First-principles data

| Formula | Symmetry | Case | Theory | Remark | Result | measured |
|---|---|---|---|---|---|---|
| Bi2SeS2 | No. 166 | - | r²SCAN+rVV10 | - | vibrational free energy (50 K) 23 meV/atom; vibrational free energy (100 K) 16 meV/atom; vibrational free energy (200 K) -10 meV/atom; vibrational free energy (298 K) -47 meV/atom; vibrational free energy (600 K) -206 meV/atom; vibrational free energy (1000 K) -476 meV/atom | - |
| Ba3InRu2O9 | P-3m1 | - | DFT (r2SCAN) | - | states at the Fermi level per eV per atom of its element (Ba 5d) 0.031; states at the Fermi level per eV per atom of its element (In 5s) 0.002; states at the Fermi level per eV per atom of its element (In 5p) 0.009; states at the Fermi level per eV per atom of its element (Ru 4d) 0.96; states at the Fermi level per eV per atom of its element (O 2p) 0.099 | - |
| NbRhIrIn | I-4m2 | - | DFT (r2SCAN) | - | mean Bader basin volume (Nb) 12.9 Å³; mean Bader basin volume (Rh) 17.1 Å³; mean Bader basin volume (Ir) 20.1 Å³; mean Bader basin volume (In) 14.5 Å³ | - |
| Ta2S3 | No. 182 | - | DFT (r2SCAN) | - | mean phonon frequency 254 cm-1; Debye temperature of the mean phonon frequency 488 K; widest phonon gap 111 cm-1; zero point energy 47.3 meV/atom; isochoric specific heat at 298 K 0.236 J/(g K) | - |
| NaSr2InI4Br2 | No. 1 | - | r²SCAN+D3(BJ)-ATM | - | volume 42 Å³ per atom | - |
| Tl2AuAsS4 | No. 11 | - | r²SCAN+rVV10 | - | mean Bader charge (Tl) 0.66 e; mean Bader charge (Au) 0.11 e; mean Bader charge (As) 1.14 e; mean Bader charge (S) -0.64 e | - |
| polar orthorhombic hafnium(IV) oxide | No. 29 | hydrogen-silicon pair (H_i–Si_Hf) | hybrid DFT (HSE06) | - | binding energy (positive if they attract) (Fermi level at the host's own trapped hole's level) 0.15 eV; binding energy (positive if they attract) (Fermi level at mid-gap) 0.82 eV; binding energy (positive if they attract) (Fermi level at the conduction band's bottom) -0.55 eV; binding energy (positive if they attract) (between neutral defects) 1.40 eV | - |
| Ra2YbTaO6 | No. 225 | - | DFT (r2SCAN) | - | energy above hull 0.0 meV/atom; cohesive energy 6.31 eV/atom; density 9.81 g/cm³; formation energy with spin-orbit coupling -3.320 eV/atom | - |
| strontium orthogermanate | No. 33 | magnesium in an interstitial position (Mg_i) | the study of a defect (r²SCAN, against HSE06's band edges, with one trapped carrier's self-interaction removed) | - | defect's formation energy in mid-gap, under the growth that favours it 1.08 eV; interstitial's formation energy in mid-gap, from its element -1.20 eV | - |
| La4GaTeSe2 | No. 10 | - | r²SCAN+rVV10 | metallic, and in good metals electrons carry most of the heat | bulk over shear modulus 2.06; longitudinal sound speed 4.08 km/s; transverse sound speed 2.21 km/s; mean sound speed 2.47 km/s; Debye temperature 236 K; minimum lattice thermal conductivity 0.49 W/(m K) | - |
| Bi4Se3S3 | No. 26 | interstitial selenium (Se_i) | r²SCAN+rVV10 with HSE06 band edges | further charges may be stable | transition level above valence band (+4/+2) 0.28 eV; transition level below conduction band (+4/+2) 1.41 eV; transition level above valence band (+2/0) 0.80 eV; transition level below conduction band (+2/0) 0.89 eV | - |
| AuIn2 | No. 225 | - | vdW-DF2 | - | volume 30 Å³ per atom | volume = 22.91 Å³/atom (diffraction) |
| Ba2LaRh | R3m | - | DFT (r2SCAN) | - | electrons per atom (filled shells, Rh 4d) 8.6; band centre from the Fermi level (filled shells, Rh 4d) -2.27 eV | - |
| V3MoFe2 | Cmmm | - | DFT (r2SCAN) | - | magnetisation 0.20 T; spin polarisation at Fermi level 22 % | - |
| CaBiO3 | No. 62 | - | DFT (r2SCAN) | - | states at the Fermi level 0.18 per eV per atom | - |
| Ca2LaNbO6 | No. 146 | - | DFT (r2SCAN) | - | strongest infrared line 332 cm-1; strongest infrared line's intensity 2957 km/mol; total infrared intensity 11586 km/mol; highest polar longitudinal frequency 728 cm-1 | - |
| UHfNb2C4 | R3m | - | DFT (r2SCAN) | - | formation energy -0.7 eV per atom | - |
| Gd(CN2)Cl | P21/m | - | DFT (r2SCAN) | - | magnetic moment 0.0 μB per atom | - |
| Nb(110)/BaSiN2(010) interface | - | - | r²SCAN+rVV10 | this method failed a lab check: work of separation | work of separation 0.65 J/m² | - |
| tetragonal scheelite bismuth vanadium tetraoxide | - | interstitial vanadium | DD-RSH-CAM | - | transition level below conduction band (+5/+4) 3.11 eV; transition level above valence band (+4/+3) 1.65 eV; transition level below conduction band (+4/+3) 2.25 eV | - |
| Ca7Mg | Fm-3m | - | DFT (r2SCAN) | - | colour CIELAB (L*) 90; colour CIELAB (a*) -2; colour CIELAB (b*) 7; colour CIELAB (C*) 8 | - |
| Ga2S2Se | No. 166 | - | r²SCAN+D3(BJ) | - | volume 20 Å³ per atom | - |
| Ag2In2TeSe3 | No. 5 | - | DFT (r2SCAN) | - | rms displacement along one axis (Se, 0 K) 4.8 pm; rms displacement along one axis (Se, 300 K) 14.2 pm; rms displacement along one axis (Ag, 0 K) 5.7 pm; rms displacement along one axis (Ag, 300 K) 20.3 pm; rms displacement along one axis (In, 0 K) 4.4 pm; rms displacement along one axis (In, 300 K) 13.6 pm | - |
| Ca2Pd2In | No. 15 | - | DFT (PBEsol) | - | computed band gap 0.0 eV | - |
| Zn2SeTe | No. 166 | - | DFT (PBEsol) | - | density of states within about 0.2 eV of the Fermi level 0.326 states/eV per atom; mean Fermi velocity 6.273 10⁵ m/s; shear modulus (Hill average) 31.73 GPa; Young's modulus (Hill average) 83.04 GPa; elastic constant C11 111.0 GPa; elastic constant C12 52.99 GPa | - |
| NaFe2(HPO4)(PO4) | No. 2 | - | r²SCAN+U | - | bulk over shear modulus 2.71; longitudinal sound speed 4.41 km/s; transverse sound speed 2.19 km/s; mean sound speed 2.46 km/s; Debye temperature 310 K; minimum lattice thermal conductivity 0.88 W/(m K) | - |
| Ag2HgF6 | No. 2 | - | r²SCAN+rVV10 | - | electron mass (at 13° from the normal to the bc plane) 1.5 m_e; electron mass (along c) 5.1 m_e | - |
| KIn(SeO3)2 | No. 62 | - | DFT (r2SCAN) | - | field gradient Vzz (K) 1.95 ×10²¹ V/m²; field gradient's asymmetry (K) 0.06; quadrupole coupling size (K) 2.84 MHz; highest NQR line (K) 1.42 MHz; field gradient Vzz (In) -1.59 ×10²¹ V/m²; field gradient's asymmetry (In) 0.35 | - |
| ScAuS2 | No. 160 | - | AM05 | - | formation energy -1.0 eV per atom | - |
| OsOCl3 | No. 136 | - | r²SCAN+rVV10 shifted to the HSE06 gap | - | refractive index at 589 nm (across c) 2.60; refractive index at 589 nm (along c) 12.04 | - |
| MgCu2SiSSe3 | No. 1 | P1 configuration, 67% heteroatomic pairs | hybrid DFT (HSE06) | - | computed band gap 2.4 eV | - |
| Tl2CuCrBr6 | Fm-3m | - | r²SCAN+U+rVV10 | - | field gradient Vzz (Cr) 0.32 ×10²¹ V/m²; field gradient's asymmetry (Cr) 0.00; quadrupole coupling size (Cr) 1.15 MHz; highest NQR line (Cr) 0.575 MHz; field gradient Vzz (Br) 31.1 ×10²¹ V/m²; field gradient's asymmetry (Br) 0.00 | - |